The first electron affinity of cerium is 0.60 eV.

The element praseodymium has a first electron affinity of 0.11 eV.